{"formula": "tetragonal Ag5Al", "sg": "P4/mmm", "case": "+1.5% uniaxial strain along [100]", "xc": "vdW-DF-C09", "volume [Å3/atom]": 17}
{"formula": "orthorhombic KGaH4", "sg": "Pnma", "xc": "r²SCAN", "position of the strongest infrared absorption band [cm-1]": 1770, "integrated intensity of the strongest infrared absorption band [km/mol]": 817, "summed IR intensity ΣI_IR [km/mol]": 4551, "ωLO,max [cm-1]": 1904}
{"formula": "Co2Ni3Ir", "sg": "C2/m", "xc": "r²SCAN", "local magnetic moment on Ir [μ_B]": 0.73}
{"formula": "NZP-type BaZr4(PO4)6", "case": "conduction electrons", "xc": "HSE06 + spin-orbit coupling", "remark": "The electrons are so heavy that they may hop rather than move in bands, which the calculation assumes", "S (900 K, doping 1e+18 cm⁻³) [μV/K]": -786, "S (900 K, doping 1e+19 cm⁻³) [μV/K]": -588, "S (900 K, doping 1e+20 cm⁻³) [μV/K]": -389, "S (900 K, doping 1e+21 cm⁻³) [μV/K]": -191}
{"formula": "perovskite SrHfS3", "sg": "Pnma", "xc": "r²SCAN", "E_above_hull [meV atom⁻¹]": 0.0, "E_coh [eV per atom]": 5.50, "density ρ [g/cm3]": 5.28, "DFT+SOC formation energy [eV per atom]": -2.096}
{"formula": "HoPdIn", "sg": "P-62m", "xc": "r²SCAN", "imaginary part of the relative permittivity at 633 nm": 15}
{"formula": "rhombohedral Ca2GdBiO6", "sg": "R3", "xc": "r²SCAN", "T_MFA [K]": 0.45, "Curie–Weiss temperature [K]": 0.45}
{"formula": "trigonal BaMgAu2Zn2", "sg": "P-3m1", "xc": "r²SCAN", "density ρ [g/cm3]": 8.442, "average distance from each atom to its closest neighbor [Å]": 2.825, "a [Å]": 4.525, "c [Å]": 7.612, "mean Zn-site bond distance (CN = 7) [Å]": 2.772}
{"formula": "monoclinic Hf3SnO8", "sg": "P2", "case": "point defect F_O, site 2e at 0.28 0.21 0.82, in the growth that favours it most", "xc": "r²SCAN with HSE06 band edges", "formation energy at the VBM for charge state +1 [eV]": -3.05, "formation energy at the VBM for charge state -1 [eV]": 5.64}
{"formula": "orthorhombic BaAg5In2", "sg": "Immm", "xc": "r²SCAN", "number of electrons in occupied 5p states per In atom": 2.6, "DOS-weighted average of E − EF over occupied In 5p states [eV]": -2.23}
{"formula": "monoclinic La4SnAsTe2", "sg": "P2/m", "xc": "GGA-PBEsol", "bulk modulus B [GPa]": 59}
{"formula": "trigonal AuSbTeO6", "sg": "P-31c", "xc": "r²SCAN", "number of electrons in occupied 5d states per Au atom": 9.8, "DOS-weighted average of E − EF over occupied Au 5d states [eV]": -1.25, "number of electrons in occupied 5s states per Sb atom": 0.8, "DOS-weighted average of E − EF over occupied Sb 5s states [eV]": -10.00, "number of electrons in occupied 5p states per Sb atom": 1.1, "DOS-weighted average of E − EF over occupied Sb 5p states [eV]": -6.57}
{"formula": "tetragonal SrFeAgP", "sg": "P4/nmm", "xc": "r²SCAN", "density of states at the Fermi energy [per eV per atom]": 0.34}
{"formula": "Cr3Fe5", "sg": "Cmmm", "case": "+2% biaxial strain in the (001) plane", "xc": "r²SCAN", "remark": "doubtful", "density of states within about 0.2 eV of the Fermi energy [states/eV per atom]": 1.025, "spin polarisation in the vicinity of the Fermi level [%]": -38.02, "max. atomic spin moment ms [μ_B]": 2.486}
{"formula": "wurtzite InP", "sg": "P63mc", "xc": "QSGW with the vertex", "lowest direct QP bandgap (QSGW incl. vertex correction) [eV]": 1.44, "Eg (QSGW with vertex corrections) [eV]": 1.44, "measured": "InP (P63mc): band gap = 1.42 eV (nanostructure, 300 K, photoluminescence)"}
{"formula": "hexagonal CaNi2Ge", "sg": "P63/mmc", "xc": "r²SCAN", "remark": "metallic, and in good metals electrons carry most of the heat", "ratio of bulk modulus to shear modulus": 2.02, "longitudinal wave speed cL [km s⁻¹]": 4.99, "S-wave velocity VS [km s⁻¹]": 2.72, "average sound velocity [km s⁻¹]": 3.04, "Debye temperature [K]": 349, "κ_min [W m-1 K-1]": 0.86}
{"formula": "hexagonal PbTe", "sg": "P63/mmc", "case": "-0.8% uniaxial strain along [11-20]", "xc": "GFN1-xTB (tight binding)", "remark": "without LO-TO splitting", "highest-frequency Γ mode without LO–TO splitting [cm-1]": 163, "measured": "unstrained PbTe (rock salt, Fm-3m): highest zone-centre phonon = 18 cm⁻¹ (5 K, optical spectroscopy)"}
{"formula": "monoclinic SnTaSe4", "sg": "C2/m", "xc": "r²SCAN+rVV10", "shear modulus [GPa]": 22.3, "Young's modulus E [GPa]": 54.9, "Poisson's ratio": 0.23, "density ρ [g/cm3]": 6.80, "bulk modulus B [GPa]": 28.0, "universal elastic anisotropy (AU)": 2.7}
{"formula": "tetragonal ZrTiPd2", "sg": "P4/mmm", "case": "(110) slab, 13.0 Å film", "xc": "r²SCAN", "workfunction [eV]": 3.9}
{"formula": "orthorhombic Ba2SrBi2", "sg": "Cmc21", "case": "conduction electrons", "xc": "r²SCAN + spin-orbit coupling", "remark": "The undoped crystal's own electrons and holes change the coefficient by 10 μV/K or more up to 10¹⁸ per cm³ at 900 K, and the second set's often at heavier doping and lower temperature too. Those values hang on the gap, and on giving electrons and holes the same relaxation time. r2SCAN usually makes a gap too narrow. HSE06 gives these bands a gap of 0.88 eV", "maximum power factor per unit relaxation time (PF/τ) at room temperature [×10¹⁰ W/(m K² s)]": 3.3, "maximum power factor per unit relaxation time (PF/τ) at 900 K [×10¹⁰ W/(m K² s)]": 15}
{"formula": "orthorhombic IrCo2NiSi4", "sg": "Pmmm", "xc": "PBEsol+DMFT", "maximum PM-phase persistent d-shell moment [μ_B]": 0.142, "max. instantaneous d moment [μ_B]": 1.335, "mass enhancement m*/m": 1.244}
{"formula": "monoclinic Ba2CuCr2F14", "sg": "C2/c", "xc": "r²SCAN+U", "modulus of the copper nuclear quadrupole coupling e²Qq/h [MHz]": 85.3, "frequency of the uppermost Cu NQR line [MHz]": 45.9, "EFG Vzz (Cr) [×10²¹ V/m²]": -8.58, "Cr quadrupolar asymmetry parameter ηQ": 0.16, "modulus of the chromium nuclear quadrupole coupling e²Qq/h [MHz]": 31.1, "frequency of the uppermost Cr NQR line [MHz]": 15.6}
{"formula": "trigonal TiGe2O6", "sg": "P-31m", "xc": "GGA-PBEsol", "elastic-constant Debye temperature TD [K]": 776.3}
{"formula": "SrSnV2O8", "sg": "C2/c", "case": "Al on Sn's site", "xc": "r²SCAN with HSE06 band edges", "ZPL energy for electron capture by the 0 charge state [eV]": 3.56, "Franck-Condon shift dFC for capture of an electron by a center of charge 0 [eV]": 0.88, "⟨ħω⟩ (e⁻ capture, initial q = 0) [meV]": 79, "lower bound on the electron–phonon coupling strength (Huang–Rhys S) for electron capture at defect charge 0": 11.1, "classical barrier for electron capture by multiphonon emission at a center of charge 0 [eV]": 2.05, "photoluminescence peak energy for radiative recombination of a conduction-band electron with the defect in charge state 0 [eV]": 2.68}